{"formula": "Na2Sr2Hg", "sg": "I4/mmm, no. 139", "xc": "r²SCAN", "frequency of the softest optical mode at the Brillouin-zone center [cm⁻¹]": 59, "highest zone-centre vibrational wavenumber excluding the longitudinal-optical (LO) shift [cm⁻¹]": 131}
{"formula": "BaZn2Ge2", "sg": "I4/mmm, no. 139", "xc": "PBE", "ρ [g/cm^3]": 6.18, "formation energy ΔEcp relative to the most competing phases [meV/atom]": -40, "cohesive energy [eV/atom]": 2.71, "total DOS at the Fermi energy [per eV per atom]": 0.19}
{"formula": "L21-TiNi2Al", "experimental value": "TiNi2Al (phase not stated): Young's modulus = 262.3 GPa (reaction phase in brazed joint, nanoindentation)", "xc": "PET-OMAD-S (machine-learned potential)", "shear modulus (VRH average) [GPa]": 65.02, "Young's modulus E in the Hill approximation [GPa]": 172.3, "elastic modulus C11 [GPa]": 210.6, "elastic modulus C12 [GPa]": 140.5, "elastic modulus C44 [GPa]": 98.22, "νH": 0.325}
{"formula": "Na3SbS4", "sg": "I-43m, no. 217", "xc": "PBEsol", "ΔHf [eV/atom]": -0.77}
{"formula": "Cs3Au2N3", "sg": "P-3m1, no. 164", "xc": "HSE06 under pressure (with r²SCAN+rVV10's cells and pressures)", "derivative of the HSE06 energy gap with respect to ln V [eV]": -0.11, "volume deformation potential aV of the smallest direct HSE06 gap [eV]": 1.04}
{"formula": "ordered In0.5Al0.5N", "sg": "Pmc21, no. 26", "xc": "PBEsol", "softest optical mode frequency at q = 0 (negative if unstable) [cm⁻¹]": 92.77, "average κL at 300 K [W m⁻¹ K⁻¹]": 68.94, "average κL at 300 K (isotopically pure) [W m⁻¹ K⁻¹]": 69.39}
{"formula": "cubic antiperovskite Ca3NSb", "case": "-1% biaxial strain in the (111) plane", "xc": "PBE", "mh* (harmonic average over directions) [m_e]": 0.145}
{"formula": "LiBF4", "sg": "I41/a, no. 88", "xc": "HSE06", "total magnetic moment per atom [μB per atom]": 0.00}
{"formula": "YNiGa4Ge2", "sg": "R-3m, no. 166", "xc": "r²SCAN+rVV10", "mean atomic volume [A^3/atom]": 18.3}
{"formula": "CrB-type SrSi", "case": "compare: elements", "experimental value": "formation enthalpy = -103.4 kJ/mol (powder, 298 K, Knudsen effusion mass spectrometry and weight loss)", "xc": "BEEF-vdW", "formation energy calculated with the BEEF-vdW functional [eV/atom]": -0.462, "standard deviation σ_BEEF of the formation energy E_f [eV/atom]": 0.087}
{"formula": "fluorite-type SrCl2", "experimental value": "bulk modulus = 36.81 GPa (fluorite, 298 K, adiabatic, from single-crystal constants, Brillouin scattering elastic constants)", "xc": "PBEsol", "incompressibility [GPa]": 38}
{"formula": "Na4Tl9Bi3", "sg": "Pm-3m, no. 221", "xc": "r²SCAN", "ΔHf [eV/atom]": -0.15}
{"formula": "Cr2Se2BrCl", "sg": "Pmm2", "xc": "r²SCAN+rVV10", "remark": "the magnetic order is undecided", "total magnetic moment per atom [μB per atom]": 1.00}
{"formula": "CsSrSb", "sg": "P4/nmm, no. 129", "xc": "r²SCAN+rVV10", "ρ [g/cm^3]": 4.02, "formation energy ΔEcp relative to the most competing phases [meV/atom]": -48, "cohesive energy [eV/atom]": 2.84}
{"formula": "Ga2AlP2As", "sg": "I-4m2, no. 119", "xc": "PET-OMAD-S (machine-learned potential)", "incompressibility [GPa]": 75}
{"formula": "SrCa2WO6", "sg": "Pc, no. 7", "xc": "PBE0", "mean atomic volume [A^3/atom]": 13.4}
{"formula": "wolframite InTaO4", "xc": "r²SCAN, quasi-harmonic to first order", "r2SCAN-calculated average linear thermal expansivity at T = 300 K [×10⁻⁶ K⁻¹]": 4.0, "mean linear CTE (300–1000 K, r2SCAN) [×10⁻⁶ K⁻¹]": 5.2, "average Grüneisen parameter at 300 K (r2SCAN)": 0.87, "isochoric temperature derivative of pressure at 300 K from r2SCAN [MPa/K]": 2.24}
{"formula": "GdBi2O4I", "sg": "P4/mmm, no. 123", "xc": "r²SCAN+rVV10", "maximum atomic magnetic moment μ_max [μB]": 6.89, "magnetization [T]": 0.00, "E(lowest non-FM order) − E(FM) [meV per magnetic atom]": -1}
{"formula": "TiTeSe", "sg": "P21/m, no. 11", "xc": "r²SCAN, from the optical spectrum", "plasma frequency of the Drude term [eV]": 1.62}
{"formula": "tetragonal YOF", "sg": "P4/nmm, no. 129", "xc": "the Bethe-Salpeter equation (on r²SCAN's bands)", "BSE binding energy of the lowest singlet exciton [eV]": 1.258, "E(first bright exciton) − E(S1) [meV]": 233, "total oscillator strength of the first bright excitonic transition [per nm³]": 3.05, "oscillator strength of the first bright exciton along its strongest polarization direction [per nm³]": 4.6, "singlet–triplet energy gap ΔEST [meV]": 267.2}
{"formula": "YBi2O4Br", "sg": "P4/mmm", "experimental value": "volume = 17.10 Å³/atom (diffraction)", "xc": "r²SCAN", "mean atomic volume [A^3/atom]": 17.4}
{"formula": "Ru2GeTa", "sg": "P4/mmm, no. 123", "xc": "PBEsol", "softest optical mode frequency at q = 0 (negative if unstable) [cm⁻¹]": 98.23}
{"formula": "NaSnP", "sg": "P63mc, no. 186", "xc": "PET-OMAD-S (machine-learned potential)", "ΔHf [eV/atom]": -0.31}
{"formula": "Ba5Tl2In3Bi", "sg": "P-6m2", "xc": "r²SCAN", "mean atomic volume [A^3/atom]": 36.6}
{"formula": "ZrCdH3", "sg": "Cmcm, no. 63", "xc": "PW91", "density of states N(E) averaged over approximately EF ± 0.2 eV [states/eV per atom]": 0.249}
{"formula": "NaLa2MnS5", "sg": "I4/mcm, no. 140", "xc": "r²SCAN", "ρ [g/cm^3]": 3.95, "formation energy ΔEcp relative to the most competing phases [meV/atom]": 129, "cohesive energy [eV/atom]": 4.78, "total DOS at the Fermi energy [per eV per atom]": 0.46}
{"formula": "CaZnAl", "sg": "Imma, no. 74", "xc": "r²SCAN", "total magnetic moment per atom [μB per atom]": 0.00}
{"formula": "YSc5N6", "sg": "P2/m, no. 10", "case": "C substituting for N (site 4 of 4), 1 in 12", "xc": "PBEsol", "calculated occupied-unoccupied gap [eV]": 0.000}
{"formula": "Al3AsSb2", "sg": "P3m1, no. 156", "xc": "LAK", "calculated band gap Eg [eV]": 0.93}
{"formula": "zinc-blende CdSe", "sg": "F-43m, no. 216", "experimental value": "CdSe (hexagonal, P63mc): thermal conductivity = 0.09 W/(cm K), or 9 W/(m K)", "xc": "PBEsol", "average κL at 300 K [W m⁻¹ K⁻¹]": 8.647, "average κL at 300 K (isotopically pure) [W m⁻¹ K⁻¹]": 8.952}
{"formula": "LiBiO2", "sg": "C2/c", "experimental value": "LiBiO2 (Ibam): volume = 14.51 Å³/atom (diffraction)", "xc": "r²SCAN", "mean atomic volume [A^3/atom]": 14.8}
{"formula": "KSn", "sg": "Cmcm, no. 63", "xc": "PBE", "remark": "doubtful", "Fermi-surface average of vF [10⁵ m/s]": 4.410}